Computed values

r2SCAN predicts that ordered LaMg0.5Zn1.5Ga2 (P-4m2) has an absolute value of the nuclear quadrupole coupling constant of magnesium of 4.83 MHz and a highest Mg NQR frequency of 1.45 MHz.
r2SCAN gives Ti3NiPt2Ga2Al (Amm2) a Ni–Al nearest-neighbor distance of 2.43 angstrom, a Ni–Ga nearest-neighbor distance of 2.45 angstrom, a Pt–Al nearest-neighbor distance of 2.61 angstrom, a Ti–Ni nearest-neighbor distance of 2.66 angstrom and a Ti–Pt nearest-neighbor distance of 2.70 angstrom.
r2SCAN gives TiNbWAl (P4mm) a Ti–W nearest-neighbor distance of 2.74 angstrom, a Nb–W nearest-neighbor distance of 2.76 angstrom and a Ti–Al nearest-neighbor distance of 2.80 angstrom.
r2SCAN+rVV10 gives Pnma MoGe2(100) on P63/mmc BN(0001) a minimum atom–atom distance between film and substrate of 3.32 angstrom and an interfacial dipole shift of 0.49 eV.
r2SCAN gives Na4MnNp3N8 (P-1) a cohesive energy of the solid of 4.61 eV/atom, a crystal density of 7.26 g/cm^3 and an E_form (SOC) of -0.963 eV/atom.
r2SCAN with spin–orbit coupling predicts that n-type conduction in ordered SrHf0.75Zr0.25O3 (P-1) has a thermopower S with 1e+18 carriers/cm³ at 900 K of -695 μV K⁻¹, a thermopower S with 1e+19 carriers/cm³ at 900 K of -497 μV K⁻¹, a thermopower S with 1e+20 carriers/cm³ at 900 K of -305 μV K⁻¹ and a thermopower S with 1e+21 carriers/cm³ at 900 K of -139 μV K⁻¹.
r2SCAN+rVV10 gives hexagonal Hf5Al3N(10-10) grown on fcc Ag(110) an interfacial work of separation of 2.63 J/m2, a minimum atom–atom distance between film and substrate of 2.54 angstrom and a Φ(Hf5Al3N) − Φ(Ag) of 0.52 eV.
r2SCAN predicts that Mn2NiIr (I-4m2) has a Mn 3d partial density of states at the Fermi level per eV per Mn atom of 0.27, a Ni 3d partial density of states at the Fermi level per eV per Ni atom of 0.72 and an Ir 5d partial density of states at the Fermi level per eV per Ir atom of 0.49.
r2SCAN with HSE06 band edges predicts that Sn on Mg's site in Ag2MgSnS4 (I-4) (remark: further charges may be stable) has a (2+/+) CTL above the VBM of 0.93 eV, a (2+/+) CTL below the CBM of 1.00 eV, a (+/0) CTL above the VBM of 1.15 eV and a (+/0) CTL below the CBM of 0.78 eV.
HSE06 gives GaAl2N3 (P6_3mc) a theoretical direct gap Eg,dir of 4.629 eV. In experiments on GaAl2N3 (alloy, P63mc), the band gap is 4.87 eV (film, optical transmittance and reflectance).
r2SCAN+U+rVV10 predicts that CsNaMnBr4 (P2_1/m) has a hull distance of 74 meV atom⁻¹ and a crystal density of 3.74 g/cm^3.
r2SCAN+rVV10 predicts that LiPaBr4 (C2/m) has an electron m* (∥ c) of 0.95 m_0 and a me* along b of 1.5 m_0.